Compound	Symmetry	System	experiment	Method	Result
GaY3O6	Cmc2_1	-	-	r2SCAN	largest principal effective mass of holes 15.61 m0; separation ΔE between the top valence band and the next lower band at the hole band edge 0.20 eV; minimum energy separation to the next conduction band for states near the CBM 0.85 eV; minimum splitting between the top two valence bands near the VBM 0.10 eV; magnitude of the exchange splitting of the conduction band edge 0.00 eV; splitting between the spin-up and spin-down valence band maxima 0.00 eV
Mn2LaNaF8	I422	-	-	PBE+U	largest single-site spin moment (m_max) 4.680 μB
rocksalt BaO	-	-	bulk modulus = 72 GPa (powder)	PBE	bulk modulus B 70 GPa
PtMoS2Te2	P3m1	-	-	rVV10	ΔH_f -0.21 eV/atom
Sc2Al4O9	P-3c1	-	-	r2SCAN	ΔH_f -3.38 eV/atom
InLuN2	I4_1/amd	-	-	HSEsol	calculated energy gap 2.32 eV
reidite (ZrSiO4)	I4_1/a	(001) biaxial strain, ε = +0.5%	-	PBE	E(ε) − E(0) 0.620 meV per atom; average in-plane stress (tensile positive) 2.262 GPa
Tl2HgSnTe4	I-42m	-	-	r2SCAN+rVV10	magnetic moment 0.00 μB per atom